Calculated properties

r2SCAN run on MgBa (Pm-3m, cubic) finished: volume = 42.0 A^3/atom
r2SCAN run on Al6PtLa (P4/mmm, tetragonal) finished: volume = 19.5 A^3/atom
LDA run on Nb2Na2Se3S (P3m1, trigonal) finished: volume = 19.0 A^3/atom
r2SCAN run on MgxZn1−xO (x = 0.631) (Fm-3m, cubic), chemically disordered alloy finished: volume = 9.4 A^3/atom
MS1 run on Fe2RuV (P4/mmm, tetragonal) (remark: doubtful) finished: volume = 12.1 A^3/atom
r2SCAN run on Rh2NiLaB (P4/mmm, tetragonal) finished: volume = 14.8 A^3/atom
r²SCAN+rVV10 run on Ba6As2I3Cl (C2/m) finished: volume = 39.1 A^3/atom
PBEsol run on D022 Al3Nb, (110)-plane biaxial strain: -1.6% finished: volume = 15.2 A^3/atom
r2SCAN run on Mn3Pd12Si (P4/mmm) finished: volume = 14.7 A^3/atom
r²SCAN+SOC run on CuIrV2 (P4/mmm, tetragonal) finished: volume = 13.2 A^3/atom
r²SCAN+U run on Be2Cu3O5 (Pmmm, orthorhombic) finished: volume = 9.1 A^3/atom
PET-OMAD-S (machine-learned potential) run on ordered HgS0.6Se0.4 (Cm, monoclinic), +0.8% strain applied along the [010] axis finished: volume = 26.7 A^3/atom
rigid-ion Morse (force field) run on kyanite (Al2SiO5) (P-1, triclinic), (100)-plane biaxial strain: -1.2% finished: volume = 8.9 A^3/atom; vs lab value: unstrained Al2SiO5 (P-1): volume = 9.17 Å³/atom (298 K, diffraction)
r²SCAN+rVV10 run on CsPu2Br5 (Immm) finished: volume = 33.6 A^3/atom
r2SCAN run on ZrAu8 (I4/mmm) finished: volume = 18.0 A^3/atom
PET-MAD-S 1.6+D3(BJ) (machine-learned potential) run on TiCaF6 (Fm-3m, cubic) finished: volume = 17.4 A^3/atom; vs lab value: TiCaF6 (R-3m): volume = 16.99 Å³/atom (diffraction)
r2SCAN run on C15b Ni5Zr finished: volume = 12.2 A^3/atom
PBEsol run on CoKCs2H6 (Fm-3m, cubic) finished: volume = 15.6 A^3/atom
HSEsol run on D022 VNi3 (I4/mmm) finished: volume = 10.5 A^3/atom; vs lab value: volume = 11.14 Å³/atom (diffraction)
r²SCAN+U+rVV10 run on Mn2RbCs3I8 (P-3m1, trigonal) finished: volume = 49.6 A^3/atom
PET-OMat-S (machine-learned potential) run on Ga4Ti2La (I4/mmm, tetragonal) finished: volume = 18.8 A^3/atom
r²SCAN+rVV10 run on TaRb2SBr5 (I4mm, tetragonal) finished: volume = 31.2 A^3/atom
r²SCAN+U run on Cu3O2H2F4 (P2_1/c, monoclinic) finished: volume = 10.0 A^3/atom; vs lab value: volume = 10.08 Å³/atom (diffraction)
r2SCAN run on CaLa4Au5 (P4/mmm) finished: volume = 26.3 A^3/atom
r2SCAN run on U3SrCs4O12 (Im-3m, cubic) finished: volume = 17.6 A^3/atom
r²SCAN+rVV10 run on ZrSnTe (P4/nmm) finished: volume = 24.2 A^3/atom
rVV10 run on ZrSPo (Pnma, orthorhombic), +1% strain applied along the [100] axis finished: volume = 29.0 A^3/atom
r²SCANh run on KNaGe2O5 (P21/c) finished: volume = 15.6 A^3/atom
optB88-vdW run on Ir2ZrSc (Cmmm, orthorhombic) finished: volume = 17.5 A^3/atom
MACE-MPA-0 (machine-learned potential) run on Co3PtGe2 (P4mm, tetragonal) finished: volume = 13.2 A^3/atom
BEEF-vdW run on Pb2BaO3 (C2/c, monoclinic) finished: volume = 23.0 A^3/atom
r²SCAN+rVV10 run on ScY3O6 (Ia-3, cubic) finished: volume = 14.0 A^3/atom